Measured properties

[experimental] Ga2O3 (R-3c, hexagonal axes, Z = 6, 295 K, powder X-ray diffraction): unit cell volume = 288.7 Å³
[experimental] Co3B7O13F (R3c, hexagonal axes, 144 atoms per cell, diffraction): unit cell volume = 1331 Å³
[experimental] KV2H5C3N2O2F6 (P2221, 42 atoms per cell, 93 K, diffraction): unit cell volume = 501.1 Å³
[experimental] UBi (sodium chloride structure, Fm-3m, 8 atoms per cell, X-ray diffraction): unit cell volume = 257.7 Å³
[experimental] TaTl2AgS4 (P21/c, Z = 4, diffraction): unit cell volume = 826.5 Å³
[experimental] BaCe(CO3)2F (huanghoite, R-3m, hexagonal axes, 66 atoms per cell, natural mineral, Ce about half of the rare earths, electron diffraction): unit cell volume = 859.3 Å³
[experimental] YCo5 (CaCu5 type, P6/mmm, 6 atoms per cell, powder, 293 K, graphical interpolation, not corrected for refraction, X-ray diffraction): unit cell volume = 84.28 Å³
[experimental] GaP3H12C2N2O11 (Cc, 124 atoms per cell, 293 K, diffraction): unit cell volume = 1148 Å³
[experimental] Te3Pd13 (Fd-3m, 128 atoms per cell, diffraction): unit cell volume = 2033 Å³
[experimental] Zn(OH)2 (CdI2 type (C6), high-pressure form, P-3m1, Z = 1, synthesised above 120 kbar at 400 C, X-ray powder diffraction): unit cell volume = 41.65 Å³
[experimental] ZrSbPd (Pnma, Z = 4, diffraction): unit cell volume = 230 Å³
[experimental] LiCa4(BN2)3 (Im-3m, Z = 2, X-ray diffraction): unit cell volume = 360.2 Å³
[experimental] Au2Mn (C11b, I4/mmm, 6 atoms per cell): unit cell volume = 98.68 Å³
[experimental] BiSe (halite, Fm-3m, Z = 4, 298 K): unit cell volume = 214.9 Å³
[experimental] PrGa3Cu (I4mm, Z = 2, 293 K, diffraction): unit cell volume = 185.8 Å³
[experimental] TlInSe2 (I4/mcm, Z = 4, diffraction): unit cell volume = 444.3 Å³
[experimental] Ga (Cmce, 8 atoms per cell, diffraction): unit cell volume = 156.8 Å³
[experimental] Ti5Si3 (hexagonal, P63/mcm, 16 atoms per cell): unit cell volume = 245.9 Å³
[experimental] LaPt2 (Fd-3m, 24 atoms per cell, diffraction): unit cell volume = 471.1 Å³
[experimental] Rb2NaPdF6 (tetragonal distorted elpasolite, I4/mmm, Z = 2): unit cell volume = 314.3 Å³
[experimental] CoV2O4 (cubic spinel, Fd-3m, 56 atoms per cell, powder, diffraction): unit cell volume = 594.2 Å³
[experimental] Ti3Al (α2, D0_19, P63/mmc, 8 atoms per cell): unit cell volume = 134 Å³
[experimental] CdSe (zincblende, F-43m, Z = 4, 300 K): unit cell volume = 222.5 Å³
[experimental] LaOF (γ, tetragonal PbFCl type, P4/nmm, Z = 2): unit cell volume = 97.69 Å³
[experimental] MnZrF6 (hexagonal, LiSbF6 type, R-3, hexagonal axes, 24 atoms per cell, X-ray powder diffraction): unit cell volume = 407.7 Å³
[experimental] NaNbO3 (Pbcm, Z = 8, diffraction): unit cell volume = 475.4 Å³
[experimental] KNbO3 (cubic perovskite, Pm-3m, Z = 1, high-temperature cubic phase): unit cell volume = 65.01 Å³
[experimental] Cs2Mn3S4 (Ibam, Z = 4, diffraction): unit cell volume = 967 Å³
[experimental] Eu3S4 (I-43d, 28 atoms per cell, diffraction): unit cell volume = 574.7 Å³
[experimental] AgI (hexagonal, P63mc, 4 atoms per cell, X-ray diffraction): unit cell volume = 136.1 Å³
[experimental] Fe3O4 (spinel, Fd-3m, 56 atoms per cell, 298 K): unit cell volume = 590.6 Å³
[experimental] SnAs (rock-salt, Fm-3m, Z = 4): unit cell volume = 183.3 Å³